Task: estimate the r2SCAN+D3(BJ) result for cubic BAs [F4̄3m, #216].
Answer: calculated bandgap energy 1.37 eV
In experiments on BAs (F-43m), the band gap is 1.83 eV (zincblende, single crystal, UV-Vis transmission).